{"formula": "FeSeF7", "sg": "P-3m1", "xc": "r²SCAN+U+rVV10", "formation energy [eV/atom]": -2.14}
{"formula": "Sm2Mn12P7", "sg": "P-6", "case": "(11-20) facet, Sm (out of Sm2P) termination above P and, on the other side, Mn termination above SmP (out of Sm2P) and Mn", "xc": "r2SCAN meta-GGA", "mean surface energy [J/m²]": 1.54, "mean tensile surface stress averaged over directions [N/m]": 0.2}
{"formula": "CdPb5O6", "case": "isolated sheet, lattice fixed to that of CdSn5O6", "xc": "DFT-LDA", "remark": "doubtful", "electron affinity [eV]": 2.35}
{"formula": "MgAg2Ge", "sg": "P4/mmm", "xc": "r2SCAN meta-GGA", "wavelength (dip in reflectance) [nm]": 710, "reflectance (dip in reflectance) [%]": 60}
{"formula": "GeRuS", "sg": "Pmn2_1", "xc": "r2SCAN meta-GGA", "mean phonon frequency (Ge) [cm-1]": 194, "mean phonon frequency (Ru) [cm-1]": 209, "mean phonon frequency (S) [cm-1]": 328}
{"formula": "cubic PbSe (100)/hexagonal GaS (0001) interface", "xc": "r²SCAN+rVV10 with HSE06 band edges", "valence offset (film less substrate) [eV]": 1.63}
{"formula": "CuInW2O8", "sg": "C2/c", "case": "Cu vacancy", "xc": "r²SCAN with HSE06 band edges", "transition level above valence band (0/-1) [eV]": 0.09}
{"formula": "cubic CsCl (110) with a MAX-phase Ti2GaN (0001) overlayer", "xc": "r²SCAN+rVV10", "shortest distance across [Å]": 2.52, "interface dipole [eV]": 3.39}
{"formula": "GaAl3N3As", "sg": "P3m1", "xc": "GGA-PBEsol", "formation energy [eV/atom]": -0.72}
{"formula": "thorium oxide telluride", "sg": "P4/nmm", "case": "r2SCAN-optimized structure", "xc": "B3LYP", "remark": "it relaxed far from the starting structure", "theoretical least direct gap [eV]": 1.96, "experimental value": "optical gap = 1.45 eV (at an unstated temperature, by optical absorption, on a single crystal)"}
{"formula": "CoZnAs", "sg": "P4/nmm", "xc": "r2SCAN meta-GGA", "formation energy [eV/atom]": -0.14}
{"formula": "VWMo2Si8", "sg": "Cmm2", "case": "(010) surface, 7.8 Å film", "xc": "r²SCAN+rVV10+SOC", "work function [eV]": 4.51}
{"formula": "Ti2Al3Pt3", "sg": "R-3m", "xc": "PET-OMat-S (machine-learned potential)", "volume [Å³/atom]": 15.5}
{"formula": "Li3Mn2Cl8", "sg": "C2/m", "xc": "r²SCAN+U", "resistivity times mean free path along worst axis [×10⁻¹⁶ Ω m²]": 134, "spin polarisation of current [%]": 100}
{"formula": "CrMnIr6", "sg": "P4/mmm", "xc": "r2SCAN meta-GGA", "log moment slope with log volume": 1.87, "hydrostatic bulk modulus [GPa]": 305}
{"formula": "PbCu2O2", "sg": "C2/c", "xc": "HSE06 hybrid DFT", "theoretical band gap [eV]": 1.59, "experimental value": "band gap = 1.7 eV (powder, optical measurement)"}
{"formula": "TlSrF3", "sg": "Pm-3m", "case": "lattice fixed to that of TlYbF3", "xc": "HSE06+BSE", "median energy of the optical transitions [eV]": 7.039}
{"formula": "Ca3PbS4", "sg": "Pmmm", "xc": "DD-RSH-CAM with spin-orbit coupling", "theoretical excess of the least direct gap over the band gap by DD-RSH-CAM [eV]": 0.00}
{"formula": "K3BaNb2Mo2O12", "sg": "Fdd2", "case": "(210) facet", "xc": "GGA-PBEsol", "surface energy [J/m2]": 1.14}
{"formula": "LaPu2N4", "sg": "Cmc21", "xc": "r²SCAN shifted to the HSE06 gap", "refractive index at 589 nm (along a)": 3.51, "refractive index at 589 nm (along b)": 2.95, "refractive index at 589 nm (along c)": 3.66}
{"formula": "Sc2In4O9", "sg": "P-3c1", "xc": "r2SCAN meta-GGA", "field gradient Vzz (Sc) [×10²¹ V/m²]": 1.43, "field gradient's asymmetry (Sc)": 0.00, "quadrupole coupling size (Sc) [MHz]": 7.61, "highest NQR line (Sc) [MHz]": 1.63}
{"formula": "Ru2NiAl3", "sg": "P4/mmm", "xc": "PBEsol+DMFT", "largest lasting moment of a d shell in the paramagnet [μB]": 0.099, "largest instantaneous moment of a d shell [μB]": 1.368, "mass enhancement of the quasiparticles": 1.165}
{"formula": "Sr2LaFeO6", "sg": "Fm-3m", "xc": "EV93", "remark": "not the ground state", "electron effective mass [m_e]": 1.14}
{"formula": "pyrite-type GeN2", "xc": "r²SCAN+D3(BJ)", "lowest optical phonon at the zone centre (negative if imaginary) [cm⁻¹]": 228.9, "mean electronic relative permittivity": 6.618, "long-wavelength refractive index (mean over directions)": 2.573, "birefringence (extraordinary less ordinary index)": 0.000}